Q: What does PBEsol+DMFT give for tetragonal RuCaBa$_2$S$_6$ (I4/m, #87)?
A: The maximum dynamically screened moment of a d shell in the paramagnetic state is 0.093 μB and the highest instantaneous on-site magnetic moment of the d electrons is 1.238 μB.

Q: What does PBEsol+SOC give for rhombohedral SmKSe$_2$ (R$\bar{3}$m, #166) (at 1 gigapascals)?
A: The density of states within about 0.2 eV of the Fermi energy is 2.059 states/eV per atom, the largest local magnetic moment (spin contribution) is 5.148 μB and the largest magnitude of the atomic orbital moment μ$_L$ is 1.980 μB.

Q: What does r²SCAN and r²SCAN+rVV10 give for C12H18BaN8O10 (C2)?
A: The frequency of the highest polar LO mode is 3498 cm^-1.

Task: estimate the r2SCAN meta-GGA result for monoclinic Sc$_4$Se$_3$S$_2$ (C2/m, #12).
Answer: bulk modulus 66 GPa

Q: What does r²SCAN+rVV10 give for monoclinic CdPoAt (C2/m, #12)?
A: The V$_{zz}$ at the Cd nucleus is 7.30 ×10²¹ V/m², the EFG asymmetry parameter η at the Cd site is 0.44, the V$_{zz}$ at the Po nucleus is 127 ×10²¹ V/m², the EFG asymmetry parameter η at the Po site is 0.22, the V$_{zz}$ at the At nucleus is -83.5 ×10²¹ V/m² and the EFG asymmetry parameter η at the At site is 0.28.

Task: estimate the r²SCAN+rVV10 result for a cubic Ti$_2$C(100)/cubic TiN(100) junction.
Answer: ideal work of separation (W$_{sep}$) 4.33 J m-2, shortest distance across the interface 2.04 Å and ΔΦ (Ti$_2$C relative to TiN) 1.15 eV

Task: estimate the PBEsol+DMFT result for monoclinic ReVSe$_4$ (Cm, #8) (at 4 gigapascals).
Answer: maximum dynamically screened moment of a d shell in the paramagnetic state 0.128 μB, highest instantaneous on-site magnetic moment of the d electrons 1.778 μB and ratio of the quasiparticle effective mass to the band mass 1.085

Q: What does r2SCAN meta-GGA give for Cu3TaTeS3 (R3m) (at 300 K)?
A: The κ$_L$,a is 4.3 W m-1 K-1, the b-axis lattice thermal conductivity is 4.3 W m-1 K-1 and the LTC along the c-axis is 4.5 W m-1 K-1.

Q: What does r2SCAN meta-GGA give for a substitutionally disordered alloy of La$_{0.25}$Bi$_{0.75}$VO$_4$ (I4$_1$/amd, #141)?
A: The average La–O bond length is 2.50 Å and the average Bi–O bond length is 2.45 Å.

Task: estimate the r2SCAN meta-GGA result for a (10$\bar{1}$0)-oriented surface of hexagonal Sn$_2$Al$_3$RhLa$_3$ (P$\bar{6}$2m, #189) (19.3 Å thick).
Answer: calculated energy band gap 0.00 eV

Q: What does HSE06 hybrid DFT give for triclinic In$_6$HgTe$_4$ (P$\bar{1}$, #2)?
A: The calculated electronic band gap E$_g$ with SOC included is 0.00 eV.

Task: estimate the r2SCAN meta-GGA result for tetragonal Ga$_2$ZnCa$_5$ (I4/mcm, #140) (remark: metallic, and in good metals electrons carry most of the heat).
Answer: K/G 1.92, longitudinal speed of sound 4.24 km/s, transverse acoustic velocity 2.35 km/s, mean sound speed 2.62 km/s, θ$_{Debye}$ 252 K and κ$_{min}$ 0.52 W m-1 K-1

Q: What does r2SCAN meta-GGA give for trigonal InSrNaF$_6$ (P312, #149) (in the unit cell of NaSrGaF$_6$) (remark: without LO-TO splitting)?
A: The top zone-centre optical mode is 534 cm^-1.

Task: estimate the r2SCAN meta-GGA result for the 193Ir Mössbauer spectrum of RhIr2Pt2 (C2/m).
Answer: Ir isomer shift relative to Ir metal -0.15 mm/s

Task: estimate the r2SCAN meta-GGA result for tetragonal MgHo$_2$Ge$_2$ (P4/mbm, #127).
Answer: unscreened free-electron (Drude) plasma energy 2.77 eV, minimum Drude plasma frequency over polarization directions 2.42 eV, lowest bulk plasmon energy 15.02 eV, solar absorptivity of the opaque material 53 %, T$_{lum}$ (film thickness 10 nm) 22 % and bandwidth of hyperbolic dispersion 0.00 eV

Task: estimate the HSE06 + SOC result for conduction-band electrons in monoclinic In$_2$TeSe$_2$ (C2/m, #12).
Answer: 300 K Seebeck coefficient when doped to 1e+18 carriers per cubic centimeter -354 uV/K, 300 K Seebeck coefficient when doped to 1e+19 carriers per cubic centimeter -198 uV/K, 300 K Seebeck coefficient when doped to 1e+20 carriers per cubic centimeter -89 uV/K and 300 K Seebeck coefficient when doped to 1e+21 carriers per cubic centimeter -39 uV/K

Q: What does HSE06+BSE give for trigonal magnesium orthogermanate (P$\bar{3}$m1, #164)?
A: The exciton binding energy (lowest direct state) is 0.690 eV and the refractive index at 589 nm including excitonic effects is 1.815.
In experiments on Mg2GeO4 (Fd-3m), the refractive index is 1.769 (powder, at 589 nm, grain immersion in white light).

Q: What does r2SCAN meta-GGA give for orthorhombic silver(I) tellurate (Fddd, #70)?
A: The Drude plasma frequency is 0.42 eV, the RMS Fermi velocity is 1.78 ×10⁵ m/s, the ρ·λ is 749 ×10⁻¹⁶ Ω m², the lowest plasma frequency ω$_p$ is 0.35 eV, the largest principal plasma frequency is 0.49 eV and the product of resistivity and electron mean free path along the most favourable axis is 474 ×10⁻¹⁶ Ω m².

Q: What does r2SCAN meta-GGA give for monoclinic Ga$_3$In$_2$Mg$_4$ (C2/m, #12)?
A: The Drude plasma frequency is 7.55 eV, the RMS Fermi velocity is 11.0 ×10⁵ m/s, the ρ·λ is 10.0 ×10⁻¹⁶ Ω m², the lowest plasma frequency ω$_p$ is 7.24 eV, the largest principal plasma frequency is 7.72 eV and the product of resistivity and electron mean free path along the most favourable axis is 9.54 ×10⁻¹⁶ Ω m².

Task: estimate the r²SCAN + SOC result for Cd2BiNaF8 (I4/mmm, no. 139).
Answer: spin-orbit-induced spin splitting in the valence band 0.00 meV, valence-band spin-splitting strength α$_v$ 0.00 eV Å, energy separation of the spin-split conduction bands 0.00 meV and spin-splitting parameter α of the conduction band 0.00 eV Å

Q: What does r²SCAN-L give for monoclinic Hf$_2$VSeS$_5$ (Cm, #8) (at 2 gigapascals)?
A: The density of states within about 0.2 eV of the Fermi energy is 0.410 states/eV per atom, the degree of spin polarisation around E$_F$ is 92.38 % and the largest local magnetic moment (spin contribution) is 1.222 μB.

Task: estimate the DFT (PBEsol) result for SiGe7 (P-4m2) (at 8 GPa).
Answer: lowest optical phonon frequency at Γ (imaginary shown as negative) 47.38 cm^-1

Task: estimate the PBEsol+DMFT result for cubic nickel dibromide (Pa$\bar{3}$, #205) (remark: not the ground state).
Answer: maximum dynamically screened moment of a d shell in the paramagnetic state 1.849 μB and highest instantaneous on-site magnetic moment of the d electrons 1.893 μB

Task: estimate the r2SCAN meta-GGA result for tetragonal SnPd$_2$Zr$_2$ (P4/mbm, #127).
Answer: Sn 5p PDOS per atom integrated over occupied states 3.0 and centroid of the occupied Sn 5p PDOS (E$_F$ = 0) -3.25 eV